Within optB86b-vdW, Sn2OS (Pmc21) is found to have a formation energy of -0.83 eV atom⁻¹.
Within r2SCAN, Sn3O4 (Aea2) is found to have a density of 5.94 g/cm³, an energy above the convex hull of competing phases of 23 meV/atom and an E_coh of 4.60 eV atom⁻¹.
YGe2SbTe5 (P3m1) (at 4 GPa) was studied in GLLB-SC, where its orientationally averaged effective hole mass (harmonic average) equals 0.073 m_0.
Within r2SCAN, D023 ZrAl3 (at 8 GPa) is found to have an average DOS within approximately ±0.2 eV of the Fermi level of 0.242 states/eV per atom and a temperature of fusion (T_fus) of 2272 K. Experiment gives ZrAl3 (I4/mmm) at ambient pressure a melting point of 1853 K.
rhombohedral LaAlO3 (R-3c, #167) was studied in HSE06, where its computed minimum direct band gap equals 5.52 eV and its density equals 6.55 g/cm³. When it is measured, the band gap is 5.6 eV (perovskite) and the density is 6.532 g/cm³ (perovskite, from unit-cell volume).
SnO2 (Cc, #9) was studied in PBEsol, where its computed minimum direct energy gap equals 2.200 eV. As measured, SnO2 (P42/mnm) has a band gap of 3.6 eV (300 K, optical).
LiHf2N3 (Cmcm) was studied in r2SCAN, averaged at 300 K, where its avg. mh* equals 0.383 m_0.
TaVMoP3 (P3m1) was studied in PBEsol, where its elastic stiffness constant C33 equals 435.7 GPa, its elastic stiffness constant C44 equals 202.3 GPa, its Drude plasma energy ħω_p averaged over directions equals 3.389 eV, its free-carrier plasma energy in the ab plane equals 3.509 eV, its Drude plasma energy ħω_p along the c axis equals 3.135 eV and its orientationally averaged ρλ figure of merit equals 17.22 10⁻¹⁶ Ω m².
LiTm2PS2 (R3m) (temperature: 300) was studied in Boltzmann equation in PET-OMat, on a structure that the potential relaxed and DFT didn't, where its MLIP-BTE fraction of phonon thermal conductivity arising from intermode tunneling at room temperature equals 2 %, its Γ_4ph/Γ_total of heat-carrying modes (300 K, BTE, ML potential) equals 9 % and its MLIP-BTE mean free path Λ50 at 50% thermal conductivity accumulation at room temperature equals 40.7 nm.
Within r2SCAN with the coupling to phonons, CuBe4 (P-3m1, #164) is found to have a γ (r2SCAN) of 2.64 mJ/(mol K²).
Within derived from VASP (r2SCAN) and from harmonic phonons (PBEsol), Zr2N (P42/mnm, #136) is found to have a CV per unit volume at 298 K from PBEsol harmonic phonons of 2.14 MJ/(m³·K).
Tl2CuIn3S6 (R3m) was studied in r2SCAN (remark: without LO-TO splitting), where its maximum zone-center phonon frequency (no LO-TO splitting) equals 363 cm-1.
Ti2Mn2BeSi (C2/m) was studied in r2SCAN, where its density equals 5.14 g/cm³, its E_coh equals 4.44 eV atom⁻¹ and its total DOS at the Fermi energy equals 0.70 per eV per atom.
Within r2SCAN with independent particles and HSE06's gap, at long wavelengths, Cd2Al3O6 (I-43m, #217) is found to have a long-wavelength birefringence in the independent-particle approximation of 0.000 and a zero-frequency IPA refractive index n(0) of 1.86.
Within r2SCAN, Na2MgF4 (Fd-3m, #227) is found to have a density of 2.70 g/cm³ and an E_coh of 4.32 eV atom⁻¹.
K3Li2Be6F17 (R3, #146) was studied in r2SCAN, where its cell volume per atom equals 12.2 Å3/atom.
Within PET-OMAD-S (machine-learned potential), ordered Cs0.25Rb0.75H (Pm-3m, #221) is found to have a formation energy of -0.18 eV atom⁻¹.
The (100) surface of La2MgGe2 (P4/mbm) was studied in PET-MAD (on structures that it relaxed, not DFT), where its energy barrier for dissociating gaseous NH3 on the surface from a machine learning force field (MLFF), with structures optimised by the same model equals 0.00 eV and its ΔE‡(NH3* dissociation, MLIP//MLIP) equals 0.58 eV.
Within PBE, Ho2Cr2C3 (C2/m, #12) is found to have a formation energy of -0.33 eV atom⁻¹.
KGaS2 (I-42d) was studied in PBE, where its net spin moment equals 0.00 Bohr magnetons per atom.
Within HSE06, AcZn3N3 (P63/m, #176) is found to have a computed minimum direct band gap of 1.49 eV, a density of 7.14 g/cm³ and an energy above the convex hull of competing phases of 5 meV/atom.
Within r2SCAN+rVV10, ZrTiGe (I4/mmm, #139) is found to have a formation energy of -0.85 eV atom⁻¹.
Within r2SCAN+rVV10, SrAl2Se4 (Cccm, #66) is found to have a density of 4.09 g/cm³, an energy above the convex hull of competing phases of -78 meV/atom and an E_coh of 4.36 eV atom⁻¹.
Within r2SCAN, Li3BaMg (Cm, #8) is found to have a cell volume per atom of 30.3 Å3/atom.